Simulation summary

* ZrO2 (zirconia), (001) thin film, ~8 Å thick, outermost Zr replaced by Ge: HSE06@PBE calculated band gap 4.41 eV
* ZrPtGe (space group F-43m), +1% biaxial strain in the (111) plane: PBE0@PBE calculated band gap 1.93 eV
* CdZnTi2O6 (space group R3): HSE calculated band gap 4.45 eV
* Be2SiC2 (space group #186): GGA-PBE calculated band gap 1.96 eV
* LaTaO4 (space group C2/c): HSE calculated band gap 5.69 eV
* half-Heusler SnAuSc, under an applied pressure of 1 GPa: WC calculated band gap 0.15 eV
* LaRh3B (space group Pm-3m): GGA-PBEsol calculated band gap 0.00 eV [experiment: band gap = 0 eV (a metal, no gap)]
* CdZnS2 (space group P-4m2): GGA-PBEsol calculated band gap 1.36 eV
* Cu3LaTe3 (space group #148): DD-r2SCANH with spin-orbit coupling calculated band gap 1.06 eV
* GaTl3F6 (space group #225): HSE calculated band gap 4.24 eV
* MnMgSrSb2 (space group #5): r²SCAN calculated band gap 1.00 eV
* SnZnY (space group #186), same cell size and shape as YAuSn: PBEsol+SOC calculated band gap 0.00 eV
* hcp Co (space group P63/mmc): r²SCAN calculated band gap 0.00 eV [experiment: band gap = 0 eV (a metal, no gap)]
* pyrite-type RhSe2 (space group Pa-3): HSE03 calculated band gap 0.00 eV [experiment: RhSe2 (phase not stated): optical gap = 0.6 eV (300 K, direct)]
* TiLiRbO3 (space group #63): HSE calculated band gap 5.13 eV
* Cu2MoTi (space group #47): WC calculated band gap 0.00 eV
* PdKRb (space group #62): GGA-PBE calculated band gap 0.70 eV
* Cs3VO8C (space group #8): r²SCAN calculated band gap 2.64 eV
* AuLaGe (space group #198): r²SCAN calculated band gap 0.10 eV
* CuInTe2 (copper indium telluride) (space group #122), under an applied pressure of 3 GPa: GGA-PBEsol calculated band gap 0.22 eV [experiment: CuInTe2 (chalcopyrite, I-42d) at ambient pressure: band gap = 0.95 eV (298 K)]
* Lu2Te3 (lutetium(III) telluride) (space group #70): HSE calculated band gap 1.11 eV
* antifluorite sodium selenide, biaxially strained by +1% in the (111) plane, cell otherwise fixed: r²SCAN calculated band gap 2.60 eV
* Zn2MgN2 (space group #164): DD-RSH-CAM with spin-orbit coupling calculated band gap 1.63 eV
* YAgS2 (space group #166): r²SCAN calculated band gap 2.36 eV